r²SCAN predicts that Ce2 Pd21 Si6 (space group Fm-3m, No. 225) has a volume of 16 Å³ per atom.

r²SCAN predicts that K3Cd2PdF9 (space group P-3m1) has a volume of 16 Å³ per atom.

r²SCAN predicts that BaNi2Rh (space group R3m) has a volume of 21 Å³ per atom.

vdW-DF2 gives O1 Zr2 (space group P-3m1, No. 164) a volume of 17 Å³ per atom.

r²SCAN+U+rVV10 gives Cl6 K2 Mg1 Mn1 (space group R-3m, No. 166) a volume of 25 Å³ per atom.

r²SCAN predicts that Mo1 W2 (space group Cmcm, No. 63) has a volume of 16 Å³ per atom.

HSE06+D3 predicts that In4 S1 Se3 (space group P2/m, No. 10) has a volume of 29 Å³ per atom.

r²SCAN predicts that Cr2 F2 O1 S2 Sr2 (space group I4/mmm, No. 139) (12 GPa) has a volume of 15 Å³ per atom.

PET-OMat-S (machine-learned potential) predicts that Pt5In (space group P-62m) (-0.8% biaxial strain in the (0001) plane) has a volume of 16 Å³ per atom.

GGA-PBEsol predicts that In1 O4 Ta1 (space group Cmcm, No. 63) has a volume of 15 Å³ per atom. In the lab, In1 O4 Ta1 (P2/c) shows a volume of 11.98 Å³/atom (diffraction).

mBEEF predicts that Nb$_2$GaC MAX phase (space group P6$_3$/mmc, No. 194) ((0001) in-plane biaxial strain of +0.75%) has a volume of 14 Å³ per atom.

r²SCAN predicts that Fe5 Mn1 Pt2 (space group Pmmm, No. 47) has a volume of 13 Å³ per atom.

r²SCAN gives Ag5 Pt1 Sc6 (space group Immm, No. 71) a volume of 19 Å³ per atom.

CAM-B3LYP gives O3 Se1 Zn4 (space group I-42m, No. 121) a volume of 14 Å³ per atom.

r²SCAN predicts that Hf4ZnGa10Al (space group P4mm) has a volume of 17 Å³ per atom.

r²SCAN gives Cs3 H6 Ir1 (space group Fm-3m, No. 225) a volume of 19 Å³ per atom.

r²SCAN+U gives Al2 Fe1 O4 (space group Imma, No. 74) a volume of 10 Å³ per atom. In experiments on Al2 Fe1 O4 (Fd-3m), the volume is 9.69 Å³/atom (diffraction).

r²SCAN gives Al4B9 (space group R-3m) a volume of 9 Å³ per atom.

LDA gives Ca1 N2 Ti1 (space group R-3m, No. 166) a volume of 11 Å³ per atom. Experimentally, Ca1 N2 Ti1 (Pmmn) has a volume of 13.41 Å³/atom (293 K, diffraction).

r²SCAN+U predicts that Lu1 Mn2 O5 (space group Pbam, No. 55) has a volume of 11 Å³ per atom. In the lab, it shows a volume of 10.65 Å³/atom (diffraction).

r²SCAN+rVV10 gives C$_9$H$_6$O$_7$Sr (space group P-1, No. 2) a volume of 10 Å³ per atom. In experiments on C9H6O7Sr (P-1), the volume is 10.61 Å³/atom (200 K, diffraction).

r²SCAN gives Hf3 Mo1 N6 (space group P-62m, No. 189) a volume of 15 Å³ per atom.

PET-OMat-S (machine-learned potential) predicts that O6 Rb1 Sb1 V2 (space group I-42m, No. 121) has a volume of 12 Å³ per atom.

r²SCAN+rVV10 predicts that Ag1 S4 Ta1 Tl2 (space group P2$_1$/c, No. 14) has a volume of 26 Å³ per atom. In experiments on Ag1 S4 Ta1 Tl2 (P21/c), the volume is 25.83 Å³/atom (diffraction).

PBEsol+D3 gives rocksalt SrO (space group Fm-3m, No. 225) ((110) in-plane biaxial strain of +2.4%) a volume of 17 Å³ per atom. In experiments on unstrained SrO (Fm-3m), the volume is 17.01 Å³/atom (diffraction).

r²SCAN+U+rVV10 predicts that O2 Sn1 V1 (space group Cmcm, No. 63) has a volume of 16 Å³ per atom.

r²SCAN gives C3 Sc2 Sn3 Zr4 (space group C2/c, No. 15) a volume of 18 Å³ per atom.

r²SCAN gives Ag3 Al5 Ca2 (space group P-4m2, No. 115) a volume of 21 Å³ per atom.

GGA-PBEsol predicts that Cu1 Ga1 Se1 Te1 (space group I2$_1$2$_1$2$_1$, No. 24) ((100) in-plane biaxial strain of +2.4%) has a volume of 25 Å³ per atom.

HSE gives Co2 Ga1 Nb2 Sb1 (space group I-42d, No. 122) a volume of 16 Å³ per atom.

PET-OMat-S (machine-learned potential) gives Pt2 S2 Se1 Sn1 (space group C2/m, No. 12) a volume of 21 Å³ per atom.

PET-MAD-S 1.6 (machine-learned potential) predicts that Cu5 Sn4 (space group I4/mmm, No. 139) has a volume of 18 Å³ per atom.